First-principles data

AlB2-type ZrB2 by r²SCAN => Zr-site Vzz 4.17 ×10²¹ V/m², electric field gradient asymmetry η at the zirconium nucleus 0.00, Zr quadrupolar coupling constant CQ (absolute value) 17.7 MHz, frequency of the uppermost Zr NQR line 5.32 MHz, B-site Vzz 0.09 ×10²¹ V/m², electric field gradient asymmetry η at the boron nucleus 0.00 [observed: quadrupole coupling = 18.47 MHz (for Zr, for ⁹¹Zr, at room temperature, by nuclear magnetic resonance, on a powder)]
RbHgPuSe3 (Cmcm) by r2SCAN+rVV10 => Rb-site Vzz 0.91 ×10²¹ V/m², Rb quadrupolar coupling constant CQ (absolute value) 2.93 MHz, frequency of the uppermost Rb NQR line 1.50 MHz
CeCuNpS4 (P2_1/m) by r²SCAN => Cu-site Vzz 3.51 ×10²¹ V/m², electric field gradient asymmetry η at the copper nucleus 0.91, Cu quadrupolar coupling constant CQ (absolute value) 18.7 MHz, frequency of the uppermost Cu NQR line 10.5 MHz
RbSO2F (P2_1/m) by r²SCAN => Rb-site Vzz -2.21 ×10²¹ V/m², electric field gradient asymmetry η at the rubidium nucleus 0.30, Rb quadrupolar coupling constant CQ (absolute value) 7.14 MHz, frequency of the uppermost Rb NQR line 3.62 MHz, S-site Vzz -21.4 ×10²¹ V/m², electric field gradient asymmetry η at the sulfur nucleus 0.75
C20H20S4Sn (I-4) by r2SCAN+rVV10 => Sn-site Vzz -3.26 ×10²¹ V/m², electric field gradient asymmetry η at the tin nucleus 0.00, S-site Vzz 16.0 ×10²¹ V/m², electric field gradient asymmetry η at the sulfur nucleus 0.34, S quadrupolar coupling constant CQ (absolute value) 26.8 MHz, frequency of the uppermost S NQR line 13.7 MHz
Mn2FeNiN (P4/mmm) by r²SCAN => Mn-site Vzz -5.42 ×10²¹ V/m², electric field gradient asymmetry η at the manganese nucleus 0.26, Mn quadrupolar coupling constant CQ (absolute value) 43.3 MHz, frequency of the uppermost Mn NQR line 12.8 MHz, Fe-site Vzz -7.78 ×10²¹ V/m², electric field gradient asymmetry η at the iron nucleus 0.00
Sc2MgZr3 (Cmcm) by r²SCAN => Mg-site Vzz 0.20 ×10²¹ V/m², electric field gradient asymmetry η at the magnesium nucleus 0.25, Mg quadrupolar coupling constant CQ (absolute value) 0.971 MHz, frequency of the uppermost Mg NQR line 0.288 MHz
BaIr5Si3 (Cmcm) by r²SCAN => Ba-site Vzz -3.17 ×10²¹ V/m², electric field gradient asymmetry η at the barium nucleus 0.86, Ba quadrupolar coupling constant CQ (absolute value) 18.1 MHz, frequency of the uppermost Ba NQR line 10.1 MHz
SrLaAu4 (Immm) by r²SCAN => Sr-site Vzz -2.21 ×10²¹ V/m², electric field gradient asymmetry η at the strontium nucleus 0.76, Sr quadrupolar coupling constant CQ (absolute value) 16.3 MHz, frequency of the uppermost Sr NQR line 2.59 MHz, La-site Vzz -5.53 ×10²¹ V/m²
Rb4TlLa3O8 (R-3m) by r²SCAN => Tl-site Vzz 8.64 ×10²¹ V/m², electric field gradient asymmetry η at the thallium nucleus 0.00, La-site Vzz 19.0 ×10²¹ V/m², electric field gradient asymmetry η at the lanthanum nucleus 0.02, La quadrupolar coupling constant CQ (absolute value) 94.6 MHz, frequency of the uppermost La NQR line 20.3 MHz
Rh2PtZn (Cm) by r²SCAN => Zn-site Vzz 2.66 ×10²¹ V/m², electric field gradient asymmetry η at the zinc nucleus 0.33, Zn quadrupolar coupling constant CQ (absolute value) 7.85 MHz, frequency of the uppermost Zn NQR line 2.31 MHz
Ta5CuS (F-43m) by r²SCAN => Cu-site Vzz 1.67 ×10²¹ V/m², electric field gradient asymmetry η at the copper nucleus 0.00, Cu quadrupolar coupling constant CQ (absolute value) 8.90 MHz, frequency of the uppermost Cu NQR line 4.45 MHz, S-site Vzz -1.87 ×10²¹ V/m², electric field gradient asymmetry η at the sulfur nucleus 0.00
LaAg3(CN)6·3H2O (P6_3/mcm) by r2SCAN+rVV10 => N-site Vzz -7.17 ×10²¹ V/m², electric field gradient asymmetry η at the nitrogen nucleus 0.05, N quadrupolar coupling constant CQ (absolute value) 3.54 MHz, frequency of the uppermost N NQR line 2.70 MHz, H-site Vzz 3.82 ×10²¹ V/m², electric field gradient asymmetry η at the hydrogen nucleus 0.14
Rh9IrZn2 (P4/mmm) by r²SCAN => Zn-site Vzz 0.39 ×10²¹ V/m², electric field gradient asymmetry η at the zinc nucleus 0.00, Zn quadrupolar coupling constant CQ (absolute value) 1.14 MHz, frequency of the uppermost Zn NQR line 0.342 MHz
Cu12ZnAl3 (P4/mmm) by r²SCAN => Zn-site Vzz 0.48 ×10²¹ V/m², electric field gradient asymmetry η at the zinc nucleus 0.00, Zn quadrupolar coupling constant CQ (absolute value) 1.40 MHz, frequency of the uppermost Zn NQR line 0.420 MHz
Ag5ZnAl2 (Pbam) by r²SCAN => Zn-site Vzz 1.90 ×10²¹ V/m², electric field gradient asymmetry η at the zinc nucleus 0.03, Zn quadrupolar coupling constant CQ (absolute value) 5.61 MHz, frequency of the uppermost Zn NQR line 1.68 MHz, Al-site Vzz -0.38 ×10²¹ V/m², electric field gradient asymmetry η at the aluminum nucleus 0.64
RaCuAmS3 (Cmcm) by r²SCAN => Ra-site Vzz -7.07 ×10²¹ V/m², electric field gradient asymmetry η at the radium nucleus 0.88, Cu-site Vzz -1.83 ×10²¹ V/m², electric field gradient asymmetry η at the copper nucleus 0.24, Cu quadrupolar coupling constant CQ (absolute value) 9.72 MHz, frequency of the uppermost Cu NQR line 4.90 MHz
CeAgCl6 (C2/m) by r2SCAN+rVV10 => Ag-site Vzz -5.14 ×10²¹ V/m², electric field gradient asymmetry η at the silver nucleus 0.19
BiInBr6 (C2) by r2SCAN+rVV10 => Bi-site Vzz 2.31 ×10²¹ V/m², electric field gradient asymmetry η at the bismuth nucleus 0.41, Bi quadrupolar coupling constant CQ (absolute value) 23.6 MHz, frequency of the uppermost Bi NQR line 3.87 MHz, In-site Vzz -0.78 ×10²¹ V/m², electric field gradient asymmetry η at the indium nucleus 0.37
K4SnSiSe6 (P1) by r2SCAN+rVV10 => Sn-site Vzz -11.9 ×10²¹ V/m², electric field gradient asymmetry η at the tin nucleus 0.89, Si-site Vzz -2.97 ×10²¹ V/m², electric field gradient asymmetry η at the silicon nucleus 0.90
TiNb2B4 (Immm) by r²SCAN => Ti-site Vzz -1.91 ×10²¹ V/m², electric field gradient asymmetry η at the titanium nucleus 0.93, Ti quadrupolar coupling constant CQ (absolute value) 11.4 MHz, frequency of the uppermost Ti NQR line 2.22 MHz, Nb-site Vzz -3.39 ×10²¹ V/m², electric field gradient asymmetry η at the niobium nucleus 0.49
Rb3CeAc3O8 (R-3m) by r²SCAN => Ac-site Vzz 54.7 ×10²¹ V/m², electric field gradient asymmetry η at the actinium nucleus 0.34
FeSbS (Pbca) by r²SCAN => Fe-site Vzz -6.43 ×10²¹ V/m², electric field gradient asymmetry η at the iron nucleus 0.14, Sb-site Vzz 35.6 ×10²¹ V/m², electric field gradient asymmetry η at the antimony nucleus 0.18, Sb quadrupolar coupling constant CQ (absolute value) 467 MHz, frequency of the uppermost Sb NQR line 139 MHz
K2Mn3F8 (C2/m) by r2SCAN+U => K-site Vzz -1.54 ×10²¹ V/m², electric field gradient asymmetry η at the potassium nucleus 0.45, K quadrupolar coupling constant CQ (absolute value) 2.24 MHz, frequency of the uppermost K NQR line 1.16 MHz